Simulation summary

## gallium monoxide (GaO) [Pbca, #61]
HSE06 results
energy of formation: -1.7 eV per atom

## BiInO$_3$(010)/As$_2$Se$_3$(010)
r2SCAN+rVV10 with HSE06 band edges results
valence offset (film less substrate): -1.46 eV

## lithium gadolinium tetraphosphate (LiGdP$_4$O$_{12}$) [C2/c, #15], T = 600 K
r²SCAN results
cubic forces at classical thermal displacements percent of harmonic: 18
four phonon percent of heat carrying phonons scattering: 26
tunnelling percent of conductivity: 32

## Y$_{12}$Co$_6$Cu [Im$\bar{3}$, #204]
r²SCAN results
field gradient Vzz (Cu): 0.00 ×10²¹ V/m²

## BaMgBiF [P4/nmm, #129]
HSE06 results
theoretical band gap: 1.5 eV
expt.: band gap = 0.9 eV (LaOAgS-type (1111) tetragonal, powder, diffuse reflectance)

## SrCu2O4 [Fmmm]
r2SCAN+U results
bulk modulus: 78 GPa

## Y4TeS2 [R-3m], (10-14) surface
r2SCAN+rVV10 results
surface energy: 1.0 J/m²

## Ba$_2$Sr$_3$Ca$_2$ [C2/m, #12]
r²SCAN results
nearest neighbours (Sr–Ca): 4.01 Å
nearest neighbours (Ba–Ca): 4.14 Å